Simulation summary

We ran r²SCAN shifted to the HSE06 gap on LiLaSiO4 (space group P21/c) and found that its n∞ is 1.72, its optical permittivity ε_opt is 2.96, its refractive index at 589 nm is 1.74, its double refraction at long wavelengths is 0.038, its birefringence value (Δn) at λ = 589 nm is 0.041 and its Abbe number is 57. In the lab, LiLaSiO4 (phase not stated) shows a refractive index of 1.87 (at 589 nm, middle principal value).
When Au1 Zn2 Zr1 (space group Cmcm) is calculated with r2SCAN, the calculated band gap with SOC is 0.00 eV.
We ran r²SCAN+rVV10 on NaTl3Sb2Te6 (space group C2/m) and found that its number of 5s electrons per tellurium atom in filled states is 1.8, its Te 5s-band center vs. EF (occupied states) is -10.81 eV, its number of 5p electrons per tellurium atom in filled states is 4.3 and its Te 5p-band center vs. EF (occupied states) is -2.17 eV.
We ran LDA on Ga3 In1 N1 Sb3 (space group P3m1) and found that its average DOS within approximately ±0.2 eV of the Fermi level is 0.248 states/eV per atom.
We ran r²SCAN+rVV10 on C₁₆H₈N₂ (space group P-1) and found that its formation energy is 0.11 eV per atom.
When the (010) surface of Sn7GeO16 (space group Immm) (ending in 4 O over Sn7GeO8) is calculated with r2SCAN, the surface energy is 1.30 J/m2.
When niobium tetratelluride (space group P4/mcc) is calculated with r²SCAN+rVV10, the Fermi-level density of states is 0.29 per eV per atom.
We ran r2SCAN on Cd1 Mg5 S6 (space group C2/m) (at a temperature of 300 K) and found that its lattice thermal conductivity is 4.4 W/(m·K), its isotope-pure lattice thermal conductivity (LTC) is 4.5 W/(m·K), its phonon thermal conductivity for a grain size of 100 nm is 3.1 W/(m·K), its lattice component of thermal diffusivity is 2.1 mm²/s, its constant-volume heat capacity is 2.09 MJ/(m³ K) and its heat-capacity-weighted anharmonic phonon linewidth as a percentage of frequency is 2.4.
When B2 ScPt (space group Pm-3m) is calculated with r2SCAN, the interband ε2 at 0.5 eV is 4.0, the interband ε2 at 0.75 eV is 2.4, the interband ε2 at 1 eV is 8.7, the interband ε2 at 1.25 eV is 7.3, the interband ε2 at 1.5 eV is 6.4 and the interband ε2 at 2 eV is 6.4.
We ran r²SCAN+rVV10 on Lu2 S2 Se1 (space group Immm) and found that its hull distance is 4 meV per atom, its cohesive energy of the solid is 5.86 eV per atom and its density ρ is 6.50 g cm⁻³.
We ran PBEsol on Co2 Mn1 Ti8 W1 (space group C2/m) (applied [100]–[010] shear of +1.5%) and found that its average DOS within approximately ±0.4 eV of the Fermi level is 1.307 states/eV per atom, its strain energy per atom is 0.847 meV per atom and its shear stress τ is 1.256 GPa.
We ran r²SCAN with spin–orbit coupling on Ba5 Sb4 (space group Cmce) (remark: The undoped crystal's own electrons and holes change the coefficient by 10 μV/K or more up to 10¹⁹ per cm³ at 600 K and up to 10²⁰ at 900 K, and the second set's often at heavier doping and lower temperature too. Those values hang on the gap, and on giving electrons and holes the same relaxation time. r2SCAN usually makes a gap too narrow. HSE06 gives these bands a gap of 0.69 eV) and found that its ratio of a-axis electrical conductivity to relaxation time at room temperature without doping is 0.00014 ×10¹⁸ per Ω m s, its ratio of a-axis electrical conductivity to relaxation time at 600 K without doping is 0.017 ×10¹⁸ per Ω m s, its ratio of a-axis electrical conductivity to relaxation time at 900 K without doping is 0.087 ×10¹⁸ per Ω m s, its intrinsic b-axis conductivity per unit relaxation time (σb/τ) at room temperature is 0.00088 ×10¹⁸ per Ω m s, its intrinsic b-axis conductivity per unit relaxation time (σb/τ) at T = 600 K is 0.17 ×10¹⁸ per Ω m s and its intrinsic b-axis conductivity per unit relaxation time (σb/τ) at T = 900 K is 1.0 ×10¹⁸ per Ω m s.
When the (0001) facet of N2 Se1 Zr2 (space group P6₃/mmc) (terminated by half a plane of Se over Zr, from the bulk band edges) is calculated with r2SCAN, the E_vac − E_CBM is 5.58 eV.
When zinc blende magnesium telluride is calculated with LDA, the average volume per atom is 33.1 Å³/atom. In experiments on MgTe (P63mc), the volume is 33.00 Å³/atom (diffraction).
We ran r²SCAN with HSE06 band edges on Au substituting for In in indium gallium zinc oxide (space group R3m) and found that its unpaired electron count at charge +2 is 0.00, its unpaired electron count at charge +1 is 1, its unpaired electron count at charge 0 is 0.00 and its unpaired electron count at charge -1 is 1.
When Al3 As1 N2 (space group I-4m2) (+0.75% (001) biaxial strain) is calculated with r2SCAN, the average volume per atom is 13.7 Å³/atom.
We ran r2SCAN on Au7 Ni1 (space group Fm-3m) and found that its shortest Au–Au bond length is 2.87 Å and its shortest Ni–Au bond length is 2.87 Å.
We ran rVV10 on beta-tin selenide (at a pressure of 0.5 GPa) and found that its calculated energy band gap is 0.34 eV. Experiment gives SnSe (layered orthorhombic, Pnma) at ambient pressure a band gap of 0.86 eV (298 K).
We ran r2SCAN on C12 Fe8 La21 Sb7 (space group Fm-3m) and found that its DOS at the Fermi level (SOC included) is 0.44 per eV per atom.
When the (1 0 0) facet of As2 Co1 Fe1 Ta1 Ti1 (space group P2₁/m) is calculated with r2SCAN, the electron work function is 4.27 eV.
When the neutral Y vacancy (8-fold site) in Ca1 Mg5 Y4 (space group P4/mmm) (periodic cell with 40 atoms) is calculated with MS-PBEl, the average DOS within approximately ±0.4 eV of the Fermi level is 0.957 states/eV per atom.
We ran r2SCAN on As2 Ba1 Cr2 (space group I4/mmm) and found that its magnetic moment per atom is 0.00 μ_B/atom.
We ran a dielectric-dependent hybrid with spin–orbit coupling on the junction between Na0.5K0.5TaO3 and K0.5Ag0.5Ta0.25Nb0.75O3 grown on Na0.5K0.5TaO3(001) (remark: this method failed a lab check: barrier for electrons) and found that its electron barrier from the first layer into the second layer is -0.680 eV.
We ran r2SCAN on Cd2 F9 K3 Zn1 (space group P-3m1) and found that its average volume per atom is 15.5 Å³/atom.
We ran PBEsol on Ba2 O6 Ta1 Tl1 (space group Fm-3m) (remark: without LO-TO splitting) and found that its top zone-centre optical mode is 802 cm-1.
We ran r2SCAN on Rb2YF5 (space group Pnma) and found that its Vzz at the Rb nucleus is 3.48 ×10²¹ V/m², its EFG asymmetry (Rb) is 0.63, its absolute value of eQV_zz/h at the rubidium nucleus is 11.2 MHz, its Rb NQR frequency ν_NQR (highest line) is 5.99 MHz, its Vzz at the Y nucleus is -5.92 ×10²¹ V/m² and its EFG asymmetry (Y) is 0.15.
When C₈H₈CuF₆N₄Sb (space group P-1) is calculated with r²SCAN+rVV10, the electron effective mass along a direction 28° from [100] is 20 m0.
We ran r²SCAN with spin–orbit coupling on H1 K1 Sn1 (space group P2₁/m) and found that its r2SCAN Eg w/ SOC is 0.68 eV.
When Ca2 Co2 Ge2 N1 (space group C2/m) is calculated with r2SCAN, the Vzz at the Ca nucleus is -0.87 ×10²¹ V/m², the EFG asymmetry (Ca) is 0.61, the absolute value of eQV_zz/h at the calcium nucleus is 0.861 MHz, the Ca NQR frequency ν_NQR (highest line) is 0.177 MHz, the Vzz at the Co nucleus is 3.37 ×10²¹ V/m² and the EFG asymmetry (Co) is 0.66.
When the Na self-interstitial in Na1 O2 Pr1 (space group I4₁/amd) (optimal growth conditions for forming the defect) is calculated with r²SCAN with HSE06 band edges (remark: further charges may be stable), the formation energy at the VBM for charge state +1 is -2.39 eV.
When Be1 Mg1 Te2 (space group I-42d) is calculated with r²SCAN+rVV10, the electron effective mass in the ab plane is 0.33 m0 and the effective electron mass in the c direction is 0.54 m0.
We ran HSE06 on F6 Li1 Rb1 Sn1 (space group P-31c) and found that its calculated energy band gap is 8.04 eV.